Formula & Symmetry & System & Theory & Remark & Atomic volume [Å³ per atom] & experiment \\
\hline
SrPoO$_{3}$ & P2$_{1}$/c, monoclinic & - & r2SCAN & - & 17.4 & - \\
tetragonal ZrAl$_{3}$ & - & - & r2SCAN+D3 & - & 16.9 & volume 17.34 Å³/atom (diffraction) \\
Sr$_{2}$Ni$_{2}$Ge$_{2}$N & C2/m, monoclinic & - & r2SCAN & - & 19.2 & - \\
GaAl$_{2}$P$_{3}$ & I-4m2, tetragonal & - & GFN1-xTB (tight binding) & - & 21.8 & - \\
Ir$_{3}$RuO$_{8}$ & Immm, orthorhombic & - & MACE-MPA-0 (machine-learned potential) & - & 11.1 & - \\
VNb2Mo4 & R3m & - & PET-OMAD-S (machine-learned potential) & - & 16.0 & - \\
C24H22CuN4O4 & P-1 & - & r2SCAN+rVV10 & - & 9.2 & - \\
NaLiMgO2 & P3m1 & - & r2SCAN & - & 10.8 & - \\
AgTe$_{2}$O$_{5}$ & C2/c, monoclinic & -0.8% biaxial strain parallel to (001) & rev-vdW-DF2 & - & 14.9 & - \\
Cu4O3 & I41/amd & -2.4% biaxial strain in the (110) plane & PBEsol & doubtful & 11.7 & unstrained Cu4O3 (I41/amd): volume 12.09 Å³/atom (diffraction) \\
Na$_{2}$Li$_{2}$SnO$_{4}$ & C2/m, monoclinic & - & LDA & - & 11.6 & - \\
Ti6PdGe & Pm-3 & - & r2SCAN & - & 16.0 & - \\
CrRh$_{4}$NiAl$_{2}$ & P4/mmm, tetragonal & - & r2SCAN & doubtful & 13.2 & - \\
La$_{2}$AgPb & Fm-3m, cubic & - & HSE06 & - & 30.3 & - \\
Mg$_{3}$NiO$_{4}$ & Pm-3m, cubic & +1.5% axial strain in the [110] direction & rigid-ion Morse (force field) & - & 9.5 & - \\
Ca$_{2}$IrZn$_{2}$ & C2/m, monoclinic & - & r2SCAN & - & 22.4 & - \\
Ca$_{2}$CuO$_{2}$F$_{2}$ & I4/mmm, tetragonal & - & r2SCAN+U & - & 12.4 & - \\
Ba$_{2}$Sr$_{8}$Ca & C2/m, monoclinic & - & r2SCAN & - & 56.5 & - \\
BaZrN$_{2}$ & P4/nmm, tetragonal & - & HSE06 & - & 18.1 & - \\
ordered In$_{0.8}$Ga$_{0.2}$P$_{0.6}$Sb$_{0.4}$ & R3m, rhombohedral & +1.6% biaxial strain parallel to (11-20) & r2SCAN+D4 & - & 28.5 & - \\
MgZn$_{3}$Hg$_{2}$Te$_{6}$ & C2, monoclinic & - & PET-OMat-S (machine-learned potential) & - & 32.6 & - \\
inverse trirutile WV$_{2}$O$_{6}$ & - & - & PBEsol & - & 10.2 & volume 10.55 Å³/atom (diffraction) \\
TaPd6Ag & P4/mmm & - & r2SCAN & - & 15.3 & - \\
ordered Ga$_{2}$SnTe$_{0.5}$S$_{0.5}$ & I-4, tetragonal & - & PBEsol & - & 27.1 & - \\